FeGeOSe (P212121) | r²SCAN shifted to the HSE06 gap | refractive index for 589 nm light polarised parallel to the a-axis 3.65 | RI at 589 nm (along b) 3.41 | refractive index at 589 nm for light polarized along c 3.80
H2I3 (#43) | r²SCAN+rVV10 | density of electronic states at εF 0.49 per eV per atom
CoW (#221) | HSE06 (remark: not the ground state) | density of states within about 0.2 eV of the Fermi energy 0.389 states/eV per atom | spin polarization P close to the Fermi level 4.07 % | largest single-site spin moment (m_max) 1.978 μ_B
Ni2PdCo2 (#12) | SevenNet-0 (machine-learned potential) | volume 11.9 Å3/atom
SnK2H6 (#164) | RPA@r²SCAN | formation energy per atom -0.02 eV atom⁻¹
Sn2AlGaBa3 (#44) | r²SCAN | elastic stiffness constant C44 18.1 GPa | elastic stiffness constant C55 16.3 GPa | elastic stiffness constant C66 30.4 GPa
SnAuHf6 (#200) | r²SCAN | B0 125 GPa
SnPdRhLaSb (#129) | r²SCAN | principal component of the electric field gradient at the antimony site 0.78 ×10²¹ V/m² | Sb-site field-gradient asymmetry parameter 0.00 | magnitude of e²qQ/h at the Sb site 10.2 MHz | Sb NQR frequency ν_NQR (highest line) 3.05 MHz
Ga2NiTe4 (#1) | r²SCAN+rVV10 | density of electronic states at εF 0.099 per eV per atom
TaLaCa2N4 (#31), electrons as charge carriers | r²SCAN + SOC | Seebeck coefficient at 600 K and a carrier concentration of 1e+18 cm⁻³ -616 μV K⁻¹ | Seebeck coefficient at 600 K and a carrier concentration of 1e+19 cm⁻³ -418 μV K⁻¹ | Seebeck coefficient at 600 K and a carrier concentration of 1e+20 cm⁻³ -228 μV K⁻¹ | Seebeck coefficient at 600 K and a carrier concentration of 1e+21 cm⁻³ -89 μV K⁻¹
uzonite (As4S5), pressure: 2 GPa | rVV10 | volume 23.4 Å3/atom; vs expt.: As4S5 (P21/m) at ambient pressure: volume 25.16 Å³/atom (diffraction)
Co2TiSi (Fm-3m) | r²SCAN, for the best-conducting or the mean polarisation (remark: above a zero of ε1 at 0.62 eV that is too damped to count) | lowest plasmon energy (best-conducting or mean polarization) 20.33 eV
Fr2KAl3F12 (R-3m) | r²SCAN | ΔE(VB1–VB2) 0.00 eV
CaLiSb (#62) | r²SCAN + SOC (remark: The undoped crystal's own electrons and holes change the coefficient by 10 μV/K or more up to 10¹⁸ per cm³ at 900 K, and the second set's often at heavier doping and lower temperature too. Those values hang on the gap, and on giving electrons and holes the same relaxation time. r2SCAN usually makes a gap too narrow. HSE06 gives these bands a gap of 1.06 eV) | undoped electrical conductivity over relaxation time at 600 K 0.0011 ×10¹⁸ per Ω m s | undoped electrical conductivity over relaxation time at 900 K 0.036 ×10¹⁸ per Ω m s
Y6C2N (#12) | r²SCAN+rVV10 | formation energy per atom -0.72 eV atom⁻¹
Pd6CrV2 (#69) | r²SCAN | bulk resistivity times mean free path along the axis where the product is largest 37.0 ×10⁻¹⁶ Ω m²
AuRb3Cl2 (#139) | r²SCAN+rVV10 | formation energy per atom -1.56 eV atom⁻¹
MoPr3O7 (#19) | r²SCAN+U (remark: 4f levels left out) | energy above hull (E_hull) 0.0 meV atom⁻¹ | mass density 6.49 g/cm3 | net magnetic moment excluding 4f moments 0.00 μB per formula unit
CaLa2ScBi4 (P2/m) | r²SCAN+rVV10 | number of electrons in occupied 5d states per La atom 2.0 | number of electrons in occupied 4f states per La atom 0.2 | centroid of the occupied La 4f PDOS (EF = 0) -0.78 eV | number of electrons in occupied 3d states per Sc atom 1.7 | centroid of the occupied Sc 3d PDOS (EF = 0) -1.20 eV | number of electrons in occupied 6s states per Bi atom 1.7
Y2CaTe4 (#10), at T = 300 K | r²SCAN+rVV10 | phonon frequency at 50% of cumulative κ_lat (grain size 100 nm) 57 cm⁻¹ | phonon frequency at 90% of cumulative κ_lat (grain size 100 nm) 127 cm⁻¹
Al2Te5 (#12) | HISS+SOC | computed smallest direct gap 1.792 eV
Sn3Ba2Ge3(20-21) surface (#187) | r²SCAN | surface energy γ 0.43 J/m²
PtCoO2 in contact with 6H-SiC(0001) | r²SCAN with HSE06 band edges (remark: this method failed its lab check) | φBn 1.67 eV | φBp 1.24 eV
Sc2CuAgO4 (#187) | r²SCAN | ab-plane hole mass 2.5 m0